Calculated properties

* SrCdBiH in P4/nmm, tetragonal: HSE06 calculated smallest valence-to-conduction band separation at the same k-point 1.02 eV, calculated SOC-corrected band gap 0.27 eV, calculated smallest same-k valence-to-conduction gap with SOC 0.37 eV
* YHS in P6̄m2, hexagonal: r²SCAN calculated smallest valence-to-conduction band separation at the same k-point 2.60 eV
* orthorhombic LiMgN: HSE06 calculated smallest valence-to-conduction band separation at the same k-point 3.49 eV; vs lab value: LiMgN (alloy, Fm-3m): band gap 3.3 eV
* PbMnBr₆ in P3̄1m, trigonal: HSE06 calculated smallest valence-to-conduction band separation at the same k-point 0.90 eV, calculated SOC-corrected band gap 0.73 eV
* KCdCl₂F in P2₁/m, monoclinic: HSE06 calculated smallest valence-to-conduction band separation at the same k-point 5.29 eV, calculated SOC-corrected band gap 5.12 eV
* B1 NaF, with r2SCAN cell and atomic positions: QSGW calculated smallest valence-to-conduction band separation at the same k-point 14.29 eV; vs lab value: band gap 11.5 eV
* Cd4Te3S in Pmm2: GW (G0W0@r2SCAN) calculated smallest valence-to-conduction band separation at the same k-point 1.56 eV, VBM quasiparticle weight Z 0.77, quasiparticle weight at the conduction band minimum 0.80, calculated SOC-corrected band gap 1.38 eV, calculated smallest same-k valence-to-conduction gap with SOC 1.38 eV
* Cs₅I₃Br₂ in C2/m, monoclinic: HSE06 calculated smallest valence-to-conduction band separation at the same k-point 4.96 eV, calculated SOC-corrected band gap 4.63 eV, calculated smallest same-k valence-to-conduction gap with SOC 4.63 eV
* CaV₄O₆ in P2₁/m, monoclinic: r2SCAN+U calculated smallest valence-to-conduction band separation at the same k-point 0.25 eV
* TeSeO₄ in Cc, monoclinic: r²SCAN calculated smallest valence-to-conduction band separation at the same k-point 3.54 eV, calculated SOC-corrected band gap 3.28 eV
* KPuSnF₆ in P3, trigonal: r²SCAN calculated smallest valence-to-conduction band separation at the same k-point 0.74 eV
* PmCoH₆ in R3̄m, rhombohedral: HSE06 (remark: 4f levels left out) calculated smallest valence-to-conduction band separation at the same k-point 3.54 eV
* Rb₃KTe₄ in Pbam, orthorhombic: HSE06 calculated smallest valence-to-conduction band separation at the same k-point 1.00 eV, calculated SOC-corrected band gap 0.86 eV
* scheelite-type LiLuF₄: HSE06 calculated smallest valence-to-conduction band separation at the same k-point 10.13 eV, calculated SOC-corrected band gap 10.02 eV, calculated smallest same-k valence-to-conduction gap with SOC 10.05 eV; vs lab value: band gap 11.0 eV (scheelite)
* Tl₂ZrI₈ in C2/m, monoclinic: r2SCAN+rVV10 calculated smallest valence-to-conduction band separation at the same k-point 1.02 eV, calculated SOC-corrected band gap 0.62 eV
* C₁₈H₂₀N₄O₄ in P1, triclinic: HSE06 calculated smallest valence-to-conduction band separation at the same k-point 3.10 eV, calculated SOC-corrected band gap 2.94 eV